Experimental results

Hg(CN)2 (F1_1 type, I-42d, 40 atoms per cell) by measurement -> cell volume V 842.9 Å³, or 21.07 Å³ per atom
Co2Gd (C15 Cu2Mg type, Fd-3m, Z = 8) by measurement -> cell volume V 377.9 Å³, or 15.75 Å³ per atom
CuInTe2 (chalcopyrite, I-42d, Z = 4, 298 K) by measurement -> cell volume V 472.1 Å³, or 29.51 Å³ per atom
BP (zinc blende, F-43m, Z = 4, single crystal, 100 K, single-crystal XRD) by measurement -> cell volume V 93.47 Å³, or 11.68 Å³ per atom
InPt3 (Cu3Au type, Pm-3m, 4 atoms per cell) by measurement -> cell volume V 63.52 Å³, or 15.88 Å³ per atom
La5Si4 (P41212, 36 atoms per cell, diffraction) by measurement -> cell volume V 1000 Å³, or 27.78 Å³ per atom
Na2Si2S5 (Cmcm, 72 atoms per cell, diffraction) by measurement -> cell volume V 1669 Å³, or 23.18 Å³ per atom
Rb2PdC2 (P-3m1, 5 atoms per cell, diffraction) by measurement -> cell volume V 131.5 Å³, or 26.30 Å³ per atom
SnTe (rock-salt, Fm-3m, 8 atoms per cell, 300 K) by measurement -> cell volume V 253.6 Å³, or 31.70 Å³ per atom
TbPS4 (I41/acd, Z = 16, diffraction) by measurement -> cell volume V 2180 Å³, or 22.71 Å³ per atom
Y (β, bcc, Im-3m, 2 atoms per cell, high-temperature phase) by measurement -> cell volume V 69.43 Å³, or 34.71 Å³ per atom
CuInSe2 (I-42d, 16 atoms per cell) by measurement -> cell volume V 388.2 Å³, or 24.26 Å³ per atom